Simulation summary

| compound | symmetry | functional | remark | ΔH_f [eV/atom] | measured |
|---|---|---|---|---|---|
| AlB2-type MnB₂ | - | r2SCAN meta-GGA | - | -0.34 | formation enthalpy -63.4 kJ/mol (at 298 K, by high-temperature solution calorimetry) |
| MoUC₂ | Pnma, orthorhombic | HSE06 hybrid DFT | doubtful: it includes the strain energy of another functional's geometry | -0.42 | - |